Computed values

* AgOPTh (P4/nmm, No. 129): DFT-r2SCAN formation energy -2.1 eV/atom
* Cl₃CuFeI (P1, No. 1): r²SCAN+U+rVV10 energy above hull 109 meV/atom, density 3.61 g/cm³, formation energy with spin-orbit coupling -0.721 eV/atom
* C15 HfMo₂: PBE+D3 volume 18 Å³/atom; vs expt.: volume = 17.93 Å³/atom (diffraction)
* TaV2Pt (P42/mmc): DFT-r2SCAN mean Bader charge (Ta) 0.74 e, mean Bader charge (V) 0.76 e, mean Bader charge (Pt) -2.26 e
* R3m Sb2TeSe2(0001) on I4/mmm Ca2ZnN2(001): r²SCAN+rVV10 with HSE06 band edges conduction offset (film less substrate) -1.56 eV
* Rb2BaAcF8 (I-4m2): DFT-r2SCAN field gradient Vzz (Ba) -5.66 ×10²¹ V/m², field gradient's asymmetry (Ba) 0.00, quadrupole coupling size (Ba) 32.3 MHz, highest NQR line (Ba) 16.1 MHz, field gradient Vzz (Ac) -8.48 ×10²¹ V/m², field gradient's asymmetry (Ac) 0.00
* theta-alumina (C2/m, No. 12), (Hᵢ + Si_Al) complex: DFT-r2SCAN transition level above valence band (+2/0) 2.72 eV
* CrGa₁₂La₄ (Im-3m, No. 229): DFT-r2SCAN nearest neighbours (Cr–Ga) 2.77 Å, nearest neighbours (Ga–Ga) 2.81 Å, nearest neighbours (La–Ga) 3.17 Å